Computed values

rVV10 gives ordered Zr0.5Ti0.5Te2 in P2/m (-1% uniaxial strain along [001]) a V/N of 29.5 Å³/atom.

DFT (PBEsol) predicts that AgAu3Hg4SeS3 in P1 has a V/N of 24.1 Å³/atom.

hybrid DFT (HSE06) gives ordered YTe0.5Se0.5 in R3m (+1.5% uniaxial strain along [11-20]) a V/N of 26.4 Å³/atom.

MACE-MPA-0 (machine-learned potential) gives CaInPb in P63/mmc (at 2 GPa) a V/N of 28.4 Å³/atom.

DFT (r2SCAN) gives CsRbZnSn in P21/m a V/N of 41.6 Å³/atom.

r²SCAN+rVV10 predicts that beta-KrF2 in P42/mnm has a V/N of 19.2 Å³/atom.

vdW-DF gives RuIr in P-3m1 a V/N of 14.7 Å³/atom.

DFT (r2SCAN) gives Nd2NiO4 in P42/ncm a V/N of 13.1 Å³/atom. As measured, it has a volume of 12.93 Å³/atom (diffraction).

DFT (r2SCAN) gives BaTi2Se5 in P21/m a V/N of 25.5 Å³/atom.

r²SCAN0 predicts that Cs24Pr7TiO24 in Cm has a V/N of 27.8 Å³/atom.

DFT (r2SCAN) gives Nb2S3 in C2/m a V/N of 18.1 Å³/atom.

DFT (r2SCAN) gives Sc2Os5B4 in Pbam a V/N of 11.8 Å³/atom.

DFT (r2SCAN) predicts that Ba3Yb4O9 in R3 has a V/N of 16.3 Å³/atom. As measured, it has a volume of 16.37 Å³/atom (diffraction).

r²SCAN+rVV10 gives MgO in F-43m a V/N of 11.8 Å³/atom. Measurements on MgO (Fm-3m) find a volume of 9.34 Å³/atom (diffraction).

DFT (r2SCAN) gives Ba2IrAuC in P4/mmm a V/N of 26.3 Å³/atom.

r²SCAN+rVV10 predicts that VTe4Br in C2/c has a V/N of 29.2 Å³/atom.

DFT (r2SCAN) gives ZnGa2Se4 in P-42m a V/N of 24.0 Å³/atom.

DFT (r2SCAN) gives YV4O8 in P21/c a V/N of 10.8 Å³/atom.

DFT (r2SCAN) predicts that Ti7Co6 in R-3m has a V/N of 13.2 Å³/atom.

r²SCAN+rVV10 gives BaZrCl6 in C2/c a V/N of 28.5 Å³/atom.

hybrid DFT (HSE06) gives BiTiNbO6 in Pna21 a V/N of 12.3 Å³/atom.

OFR2 gives L21 Co2MnGe a V/N of 11.3 Å³/atom.

DFT (PBEsol) predicts that trigonal K2GeF6 has a V/N of 14.2 Å³/atom. When it is measured, the volume is 14.13 Å³/atom (diffraction).

r²SCAN+U+rVV10 gives Sn3VO5 in C2/m a V/N of 15.0 Å³/atom.

r²SCAN+rVV10 gives CuHgCdInS4 in I-4 a V/N of 23.0 Å³/atom.

DFT (r2SCAN) predicts that Sc3S2 in R-3m has a V/N of 19.6 Å³/atom.

r²SCAN+D4 predicts that SiTeS in P-1 has a V/N of 29.7 Å³/atom.

DFT (r2SCAN) predicts that Ag14AuTe in Amm2 has a V/N of 18.0 Å³/atom.

r²SCAN+rVV10 predicts that Cs3Ce3SnS8 in R-3m has a V/N of 32.0 Å³/atom.

DFT (r2SCAN) gives B2 CoFe (-0.8% uniaxial strain along [001]) a V/N of 11.4 Å³/atom. Experiment gives unstrained CoFe (Pm-3m) a volume of 11.66 Å³/atom (diffraction).

DFT (r2SCAN) gives NaLa2AuO6 in P21/c a V/N of 13.6 Å³/atom.

DFT (PBEsol) predicts that CaNiCu4 in P-6m2 has a V/N of 14.1 Å³/atom.